Calculated properties

Formula  Space group  System  Functional  Remark  Result  lab value
B6 Cd1 O18 Sn1 Sr6  R-3  -  r²SCAN  -  Fröhlich α (electrons) 3.08; stabilisation energy of the electron polaron 163 meV; electron effective mass including polaronic renormalisation 1.1 m0; Fröhlich coupling constant α for holes 10.7; effective LO phonon energy ħω_LO 51 meV  -
MgCaS2  R-3m  -  r²SCAN  -  ρ 2.635 g/cm^3; average nearest-neighbor distance 2.688 Å; cell length a 3.854 Å; lattice parameter c 18.89 Å; average Mg-site bond length (6 nearest neighbors) 2.649 Å  -
Ge2 Pt1 Ti1  Pmc21  -  optB88-vdW  -  V/N 17 Å³ per atom  -
LiNiO2  C2/m  -  r2SCAN+U  the magnetic order is undecided  net spin moment 0.1 μB/atom  -
ordered CdGe0.5Si0.5P2  I-4  -  r²SCAN  -  ρ 4.28 g/cm^3; energy relative to competing phases 0 meV per atom; atomization energy per atom 3.26 eV atom⁻¹  -
Bi2 Te3  C2/m  -  rVV10  -  average DOS within approximately ±0.2 eV of the Fermi level 0.075 states/eV per atom; total energy with respect to the R-3m structure 70.50 meV per atom  -
Be12 Pt1  I4/mmm  -  r²SCAN  -  shear modulus of elasticity 81 GPa; Young's modulus of elasticity 203 GPa  -
monolayer arsenene on TaN(100)  -  -  r2SCAN+rVV10  -  interface distance d 2.647 Å; contact work function 3.119 eV; vacuum level with the sheet relative to that without it 0.814 eV  -
Ba5 O9 Pt2  P321  Y-on-Ba substitution (Y_{Ba}), Wyckoff position 2d (1/3, 2/3, 0.25)  r2SCAN with HSE06 band edges  -  acceptor ionization energy (0/−) 2.37 eV; E_CBM - E(0/−) 1.31 eV  -
In0.3125Ga0.6875As0.25Sb0.75/Al0.375Ga0.625As0.0625Sb0.9375 heterojunction, (001) orientation, at the in-plane lattice constant of GaSb  -  -  HSE06 + spin-orbit coupling  -  band offset CBM(Al0.375Ga0.625As0.0625Sb0.9375) − CBM(In0.3125Ga0.6875As0.25Sb0.75) 0.590 eV; band offset VBM(In0.3125Ga0.6875As0.25Sb0.75) − VBM(Al0.375Ga0.625As0.0625Sb0.9375) 0.107 eV; calculated Eg(In0.3125Ga0.6875As0.25Sb0.75) 0.313 eV; calculated Eg(Al0.375Ga0.625As0.0625Sb0.9375) 1.01 eV  -
V4MnFe3  P4/mmm  -  r²SCAN  -  net spin moment 0.7 μB/atom  -
marcasite LiO2  -  -  r²SCAN  -  Vzz(Li) -0.12 ×10²¹ V/m²; asymmetry parameter η of the Li EFG tensor 0.21; unsigned quadrupole coupling constant (QCC) of Li 0.116 MHz; Li NQR frequency ν_NQR (highest line) 0.059 MHz; Vzz(O) -25.0 ×10²¹ V/m²; asymmetry parameter η of the O EFG tensor 0.84  -
Cd1 Cl8 Na2 U1  P2/m  -  r2SCAN+U  -  Vzz(Na) 0.52 ×10²¹ V/m²; asymmetry parameter η of the Na EFG tensor 0.19; unsigned quadrupole coupling constant (QCC) of Na 1.32 MHz; Na NQR frequency ν_NQR (highest line) 0.662 MHz; Vzz(Cd) -16.9 ×10²¹ V/m²; asymmetry parameter η of the Cd EFG tensor 0.22  -
2H-WSe2  P63/mmc  -  r²SCAN  -  heat of formation -0.6 eV atom⁻¹  formation enthalpy -185.3 kJ/mol (298 K)
Al7 F1 O16 Sr6  I-42d  vacant O site (Va_{O}), 16e (0.07, 0.19, 0.31)  r2SCAN with HSE06 band edges  further charges may be stable  E(2+/0) - E_VBM 4.46 eV; E_CBM - E(2+/0) 0.80 eV  -
Mo1 Ti2  Fmmm  -  RPA@r2SCAN  -  heat of formation 0.0 eV atom⁻¹  -